{"formula": "CsV3Br12", "sg": "R3c", "xc": "r2SCAN+U+rVV10", "volume [Å³ per atom]": 44.3}
{"formula": "orthorhombic Y₂Nb₃Ge₄", "sg": "Pnma, #62", "xc": "r2SCAN", "elastic constant (C11) [GPa]": 265, "elastic constant (C12) [GPa]": 70.2, "elastic constant (C13) [GPa]": 69.8, "elastic constant (C22) [GPa]": 259, "elastic constant (C23) [GPa]": 84.6, "elastic constant (C33) [GPa]": 238}
{"formula": "Ac5Nb2O12", "sg": "C2/m", "xc": "r2SCAN shifted to the HSE06 gap", "refractive index at long wavelengths": 2.08, "electronic permittivity": 4.33, "refractive index at 589 nm": 2.15, "birefringence at long wavelengths": 0.181, "birefringence at 589 nm": 0.534, "onset of direct absorption at 1 per μm [eV]": 1.89}
{"formula": "monoclinic Ir₂GeSi", "sg": "P2₁/c, #14", "xc": "r2SCAN", "nearest neighbours (Ir–Si) [Å]": 2.37, "nearest neighbours (Ir–Ge) [Å]": 2.51}
{"formula": "triclinic AuPS₄", "sg": "P1̄, #2", "case": "mobile electrons", "xc": "HSE06 + spin-orbit coupling", "Seebeck coefficient at 900 K (doping 1e+18 per cm³) [μV/K]": -690, "Seebeck coefficient at 900 K (doping 1e+19 per cm³) [μV/K]": -492, "Seebeck coefficient at 900 K (doping 1e+20 per cm³) [μV/K]": -298, "Seebeck coefficient at 900 K (doping 1e+21 per cm³) [μV/K]": -125}
{"formula": "monoclinic Tl₂Pb₂O₃", "sg": "P2₁/c, #14", "xc": "r2SCAN", "density [g/cm³]": 9.24, "energy above competing phases [meV/atom]": 63, "cohesive energy [eV/atom]": 3.55}
{"formula": "orthorhombic Mg₃Ir₄Ge₄", "sg": "Immm, #71", "xc": "r2SCAN", "plasma frequency [eV]": 3.72, "rms Fermi velocity [×10⁵ m/s]": 5.67, "resistivity times mean free path [×10⁻¹⁶ Ω m²]": 22.4, "lowest plasma frequency [eV]": 3.44, "highest plasma frequency [eV]": 4.15, "resistivity times mean free path along best axis [×10⁻¹⁶ Ω m²]": 20.3}
{"formula": "tetragonal HfTaFe₂", "sg": "P4/mmm, #123", "xc": "r2SCAN", "resistivity times mean free path along worst axis [×10⁻¹⁶ Ω m²]": 13.3}
{"formula": "AgZn2BO4", "sg": "I-42m", "case": "at 600 K", "xc": "r2SCAN", "lattice thermal conductivity within one 100 nm grain (a) [W/(m K)]": 2.7, "lattice thermal conductivity within one 100 nm grain (b) [W/(m K)]": 2.7, "lattice thermal conductivity within one 100 nm grain (c) [W/(m K)]": 1.9}
{"formula": "HfAu4Ga", "sg": "Cmmm", "xc": "r2SCAN", "permittivity at 633 nm (ε1)": 6.6, "permittivity at 633 nm (ε2)": 20}
{"formula": "monoclinic K₂Mn₂CrO₆", "sg": "C2, #5", "xc": "r2SCAN+U", "net moment [μB per atom]": 0.18}
{"formula": "TeO2", "sg": "Pnma", "xc": "r2SCAN+rVV10", "remark": "without LO-TO splitting", "top optical phonon [cm⁻¹]": 786, "lab value": "TeO2 (P43212): highest zone-centre phonon 786 cm⁻¹ (single crystal, 85 K, Raman scattering)"}
{"formula": "monoclinic Cr₂TiO₈", "sg": "C2/m, #12", "xc": "r2SCAN+rVV10", "density [g/cm³]": 3.24, "energy above competing phases [meV/atom]": 1, "cohesive energy [eV/atom]": 5.36}
{"formula": "Y2CuSb4", "sg": "P-4m2", "xc": "r2SCAN+rVV10", "reflectance (450 nm) [%]": 42, "reflectance (550 nm) [%]": 42, "reflectance (633 nm) [%]": 49, "reflectance (650 nm) [%]": 51}
{"formula": "trigonal MnVWTe₆", "sg": "P3m1, #156", "case": "double counting: fixed, bands: r2scan, kelvin: 600", "xc": "r2SCAN+DMFT at 600 K with a fixed double counting", "magnetic ions' share of the states at the poorer edge of the gap by DMFT, taken as 0 if there is no gap or a wide band sets it [%]": 0.00}
{"formula": "RuGe2", "sg": "C2/m", "case": "99Ru Mössbauer spectrum", "xc": "r2SCAN", "isomer shift against Ru metal (Ru) [mm/s]": -0.46, "quadrupole coupling (Ru) [mm/s]": 0.65, "field gradient Vzz (Ru) [×10²¹ V/m²]": 8.45, "field gradient's asymmetry (Ru)": 0.91}
{"formula": "ZnTe", "sg": "F-43m", "case": "Cu migration by the vacancy mechanism, zinc-blende, on Zn's site, paired with a vacancy of Zn, charge -2, unpaired electrons: 1", "xc": "HSE06", "remark": "At the lowest form or the saddle a carrier is only weakly bound, and spreads over much of the supercell", "migration barrier (in all three dimensions) [eV]": 1.26, "top of the highest hop in which the guest moves [eV]": 0.88}
{"formula": "InGaP₂(110)–Pb interface", "xc": "r2SCAN with HSE06 band edges", "remark": "this method failed a lab check: a barrier's change between two contacts on one III–V crystal; this method failed a lab check: a barrier's change between two nitrides or other such compounds on Si or Ge", "electron barrier [eV]": 1.05, "hole barrier [eV]": 0.683}
{"formula": "tetragonal Cu₂GaAlTe₄", "sg": "I4̄, #82", "case": "silicon on the gallium site (SiGa), at the allowed chemical potentials that minimize its formation energy", "xc": "r2SCAN+rVV10 with HSE06 band edges", "formation energy with Fermi level in mid gap [eV]": 0.86}
{"formula": "orthorhombic FeIr₅", "sg": "Cmmm, #65", "case": "uniaxially strained by +1.2% along [100]", "xc": "LDA", "density of states within about 0.4 eV of the Fermi level [states/eV per atom]": 1.155, "largest spin moment on one atom [μB]": 1.740}
{"formula": "triclinic WO3", "sg": "P-1", "case": "W vacancy, site 2i at 0.25 0.53 0.72", "xc": "r2SCAN with HSE06 band edges", "remark": "further charges may be stable", "zero phonon line (hole capture at charge -2) [eV]": 1.61, "classical barrier to nonradiative capture (hole capture at charge -2) [eV]": 0.11}
{"formula": "NpS2I2", "sg": "C2/m", "xc": "r2SCAN+rVV10", "mean Bader basin volume (Np) [Å³]": 19.7, "mean Bader basin volume (S) [Å³]": 27.7, "mean Bader basin volume (I) [Å³]": 46.1}
{"formula": "marcasite ruthenium diphosphide", "xc": "SCAN", "energy of formation [eV per atom]": -0.69}
{"formula": "monoclinic Ag₄Al₇", "sg": "C2/m, #12", "case": "(100) slab, 9.1 Å thick film", "xc": "HSE06", "calculated band gap [eV]": 0.00}
{"formula": "tetragonal barium metatitanate", "sg": "P4mm, #99", "case": "neutral vacant oxygen site (VO), 1b position, fractional coordinates (0.5, 0.5, 0.04), oxygen-rich conditions", "xc": "r2SCAN", "defect formation energy [eV]": 5.17}
{"formula": "monoclinic Rb₂SnCl₄F₂", "sg": "C2/m, #12", "xc": "r2SCAN + spin-orbit coupling", "valence spin splitting [meV]": 0.00, "valence spin splitting coefficient α [eV Å]": 0.00, "conduction spin splitting [meV]": 0.00, "conduction spin splitting coefficient α [eV Å]": 0.00}
{"formula": "AlB2-type scandium diboride", "case": "(112̄2) slab", "xc": "r2SCAN", "work function [eV]": 3.67, "lab value": "ScB2 (P6/mmm): work function 2.9 eV (298 K)"}
{"formula": "P63/mmc K3Sb(10-11) on Fd-3m C(110)", "xc": "r2SCAN+rVV10", "shortest distance across [Å]": 2.93}
{"formula": "zircon lutetium vanadate", "case": "(001) biaxial strain, ε = +2.4%", "xc": "HSE06+BSE", "remark": "doubtful", "binding energy of the lowest direct exciton [eV]": 1.190, "energy of the lowest bright exciton [eV]": 4.101, "refractive index at 589 nm with excitons": 2.147}
{"formula": "orthorhombic YNiIn₂", "sg": "Cmcm, #63", "xc": "r2SCAN", "electrons per atom (filled shells, Y 4d)": 2.1, "band centre from the Fermi level (filled shells, Y 4d) [eV]": -2.18, "electrons per atom (filled shells, Ni 3d)": 8.9, "band centre from the Fermi level (filled shells, Ni 3d) [eV]": -1.70, "electrons per atom (filled shells, In 5s)": 1.1, "band centre from the Fermi level (filled shells, In 5s) [eV]": -6.02}
{"formula": "TaAu", "sg": "P4/mmm", "xc": "PBEsol", "energy of formation [eV per atom]": -0.08}
{"formula": "monoclinic C₁₂H₁₀O₂PbS₂", "sg": "P2₁/c, #14", "xc": "r2SCAN+rVV10", "layer electron affinity [eV]": 3.23, "layer thickness between outermost nuclei [Å]": 14.46, "layer spacing in the crystal [Å]": 14.85, "shortest contact between layers [Å]": 1.80}